Crystal, Space group, Case, Functional, Remark, Result
CaLa2Zn, "P4/mmm, tetragonal", ε_biax = -0.8% in the (100) plane, MS-PBEl, -, density of states within about 0.2 eV of the Fermi energy 1.056 states/eV per atom; avg. Fermi velocity v_F 2.469 10⁵ m/s; E_strained − E_unstrained 0.917 meV per atom; ⟨σ_∥⟩ (tension positive) -0.446 GPa
Y2ScGa6, "P6/mmm, hexagonal", -, DFT-PBEsol, -, lowest optical phonon frequency at Γ (imaginary shown as negative) 25.99 1/cm
3R-Lu2CCl2, -, under 1.5 GPa, HSE06+D3(BJ), -, lowest optical phonon frequency at Γ (imaginary shown as negative) 97.19 1/cm
RbCaRuCl6, P312, -, r²SCAN+rVV10, -, VB1–VB2 splitting in the spin channel of the VBM 0.00 eV
LiPbAs, "P4/nmm, tetragonal", -, PET-OMAD-S+D3(BJ) (machine-learned potential), -, bulk modulus 49 GPa
(11-20) BaCaNi4Ge2 surface, "P-6m2, hexagonal", 8.1 Å slab, DFT-r2SCAN, -, mean nearest-neighbour (NN) spacing 2.491 angstrom; film thickness measured between the outermost atomic centers 7.521 angstrom; min. internuclear distance 2.321 angstrom
Mg3ZnO4, "P-43m, cubic", under 16 GPa, DFT-r2SCAN, -, lattice constant a 4.410 angstrom; ρ 3.917 g/cm^3; mean nearest-neighbour (NN) spacing 1.906 angstrom; distance from magnesium to the closest atom in its first coordination shell 1.902 angstrom; maximum distance from Mg to its first-shell neighbors 1.902 angstrom; volume change -9.289 %
(11-20) GaAlAsP surface, "R3m, rhombohedral", "outermost layer GaAlAsP, subsurface GaAlAsP", DFT-r2SCAN, -, surface energy per unit area 0.85 J/m^2
Ra3HfSn2O9, "P-3m1, trigonal", -, r²SCAN shifted to the HSE06 gap, -, zero-frequency electronic refractive index 2.02; optical permittivity ε_opt 4.09; n at 589 nm 2.06; long-wavelength birefringence 0.001; birefringence at 589 nm 0.002; constringence 37
MnTiVSe4, "P1, triclinic", -, r²SCAN+rVV10, -, theoretical largest spacing between adjacent energy levels near the Fermi level 0.241 eV; theoretical E_LUMO − E_HOMO 0.241 eV
K3AcNp2S6, "C2/m, monoclinic", -, r²SCAN+rVV10, -, magnetization M 0.67 μB per atom
NiGe on a CdTe(001) substrate, -, -, r²SCAN with HSE06 band edges, this method failed a lab check: a barrier's change between two contacts on one III–V crystal; this method failed a lab check: a barrier's change between two nitrides or other such compounds on Si or Ge, Schottky barrier height for electrons 0.540 eV; Schottky barrier height for holes 0.703 eV
Sr3VO6, "Cmc21, orthorhombic", -, DFT-r2SCAN, -, average on-site harmonic force constant for strontium 118 N/m; average on-site harmonic force constant for vanadium 812 N/m; average on-site harmonic force constant for oxygen 180 N/m
SrAs, P-62m, "Ge on As's site, site 4h at 1/3 2/3 0.21, in the growth that favours it most", r²SCAN+rVV10 with HSE06 band edges, -, "formation energy (charge +1, Fermi level at VBM) 1.23 eV; formation energy (charge -1, Fermi level at VBM) 2.15 eV"
InBr2F, Immm, -, r²SCAN+rVV10, -, n(In 5s) per atom summed over filled states 0.7; VBM-referenced center of mass of the occupied In 5s partial DOS -5.33 eV; n(In 5p) per atom summed over filled states 0.8; VBM-referenced center of mass of the occupied In 5p partial DOS -2.66 eV; n(Br 4p) per atom summed over filled states 5.3; VBM-referenced center of mass of the occupied Br 4p partial DOS -1.23 eV
amorphous Al25.4Mg14.4Zr2.5O57.6, -, -, r²SCAN+rVV10, a learned potential made the glass; this method failed its lab check; its conductivities tend to be low, harmonic (Allen-Feldman) thermal conductivity at 100 K 0.570 W m-1 K-1; harmonic (Allen-Feldman) thermal conductivity at 150 K 0.892 W m-1 K-1; harmonic (Allen-Feldman) thermal conductivity at 200 K 1.13 W m-1 K-1; harmonic (Allen-Feldman) thermal conductivity at 250 K 1.30 W m-1 K-1; harmonic (Allen-Feldman) thermal conductivity at 400 K 1.58 W m-1 K-1; harmonic (Allen-Feldman) thermal conductivity at 500 K 1.67 W m-1 K-1
LiMgBN2, "I-4m2, tetragonal", -, "a hybrid's calculation of manganese's light (HSE06 ΔSCF on r²SCAN+U's structure, scaled to measurement)", -, photon energy of Mn(II) emission 2.02 eV
Ba2CrTaO6, Fm-3m, -, r²SCAN+U, -, d ln μ/d ln V of the magnetic moment μ 0.24; incompressibility K 173 GPa
2D heterostructure PtSe2/MoTe2, -, -, HSE06 with r²SCAN's spin-orbit shift, -, theoretical E_g(bottom layer) 1.37 eV; theoretical E_g(top layer) 1.74 eV
Mg4ZrAg, P4/mmm, -, DFT-r2SCAN, -, wavelength of the dip in R(λ) 720 nm; dip reflectance 57 %
HfMo2Mn, F-43m, -, vdW-DF3-opt1, -, mean atomic volume 15.2 Å^3/atom
LaZn2Al, "Amm2, orthorhombic", -, DFT-r2SCAN, -, average Bader volume of La 23.0 Å3; average Bader volume of Zn 20.2 Å3; average Bader volume of Al 19.2 Å3
hexagonal AcCl3(10-10) on hexagonal PrBr3(10-10), -, -, r²SCAN+rVV10, -, W_sep 0.49 J/m^2; d_min (film–substrate) 3.02 angstrom; interface dipole potential step ΔV -0.07 eV
Cd3BeS4, "I-42m, tetragonal", -, DFT-HSE06, -, theoretical smallest direct gap 2.70 eV; theoretical E_gap with SO coupling 2.67 eV; ρ 4.46 g/cm^3; ΔE vs. competing phases 38 meV per atom
cubic Au(111)/orthorhombic MgB4(100), -, -, r²SCAN+rVV10 with HSE06 band edges, this method failed a lab check: a barrier's change between two metals on one substrate, Schottky barrier height for electrons 1.28 eV; Schottky barrier height for holes -0.61 eV
Rb2LiVSe4, "Fddd, orthorhombic", -, r²SCAN+rVV10, -, formation energy per atom -1.24 eV per atom
Nb3MoC2N2, "Pmm2, orthorhombic", -, DFT-r2SCAN, -, mean atomic volume 10.9 Å^3/atom
Na5Nd4Si4O16F, "I-4, tetragonal", "sodium vacancy defect (Vac_{Na}), Wyckoff position 2a (0, 0, 0)", r²SCAN with HSE06 band edges, further charges may be stable, no. of unpaired electrons for defect charge 0 1; no. of unpaired electrons for defect charge -1 0.00
Ca2NiPt2, "Immm, orthorhombic", -, PBEsol with spin–orbit coupling, -, ω_p 3.0 eV; Fermi velocity v_F (rms) 0.43 ×10⁶ m/s; density of states at the Fermi level for both spins 0.38 per eV per atom; electron–phonon coupling constant λ 0.12; transport electron-phonon coupling constant 0.13; median phonon energy weighted by α_tr²F(ω)/ω 13 meV
V2TiReS8, "Pmm2, orthorhombic", -, optB86b-vdW, -, magnetization M 0.09 μB per atom
Ti2CoRhBi2, "Pm, monoclinic", -, DFT-r2SCAN, -, B/G 2.61; longitudinal wave velocity 4.57 km/s; transverse sound velocity 2.30 km/s; mean sound speed 2.58 km/s; θ_Debye 288 K; amorphous limit of the lattice thermal conductivity 0.72 W m-1 K-1
LaCeF6, Amm2, -, r²SCAN+U, -, mean atomic volume 13.6 Å^3/atom